Calculated properties

Calculations on MnLiFr2H6 (P-3m1) with r2SCAN yield a Curie-Weiss temperature θCW of -1.6 K.
With r2SCAN+U+rVV10, we obtain for C10H26Cu3N4O20 (P-1) a Curie-Weiss temperature θCW of -11 K.
Calculations on PaCr2RbO8 (C2/m) with r2SCAN yield a Curie-Weiss temperature θCW of 13 K.
With r2SCAN, we obtain for SrCo2Ga2 (Fddd) a Curie-Weiss temperature θCW of -363 K.
With r2SCAN, we obtain for AgLiKF6 (C2) a Curie-Weiss temperature θCW of -0.68 K.
With r2SCAN, we obtain for C8H24Cu5N34 (P-1) a Curie-Weiss temperature θCW of -65 K.
With r2SCAN, we obtain for CaMn2As2 (P-3m1) a Curie-Weiss temperature θCW of -1800 K.
Calculations on Sc4Mg3Ga (P4/mmm) with r2SCAN yield a Curie-Weiss temperature θCW of 46 K.
With r2SCAN, we obtain for MnSc2Se4 (Fd-3m) a Curie-Weiss temperature θCW of -34 K. Experiment gives it a Curie-Weiss temperature of -18.4 K (by magnetic susceptibility, on a polycrystal).
Calculations on RbTlTcBr6 (C2/c) with r2SCAN+rVV10 yield a Curie-Weiss temperature θCW of -51 K.
Calculations on NiGe(BO3)2 (R-3) with r2SCAN+U yield a Curie-Weiss temperature θCW of 1.8 K.
With r2SCAN+U, we obtain for CsFeS2O8 (P-3m1) a Curie-Weiss temperature θCW of -61 K.
With r2SCAN+rVV10, we obtain for C7H8MnN4O3 (P-1) a Curie-Weiss temperature θCW of -46 K.
With r2SCAN, we obtain for Cr10SrO15 (Cmce) a Curie-Weiss temperature θCW of -221 K.
Calculations on MnAlP (Pnma) with r2SCAN (remark: With all its spins parallel, the crystal lies 95 meV per spin above this order in r2SCAN, which is far less than in the model. So its spins don't follow the model, and none of these values can be relied on) yield a Curie-Weiss temperature θCW of -637 K.
With r2SCAN, we obtain for MnCr3Ta2 (R-3m) (remark: With all its spins parallel, the crystal lies 7.6 meV per spin above this order in r2SCAN, which is far less than in the model. So its spins don't follow the model, and none of these values can be relied on) a Curie-Weiss temperature θCW of -160 K.